Table 1. Electron affinity of some elements
Element	EA (eV)
Gd	0.21
Tb	0.13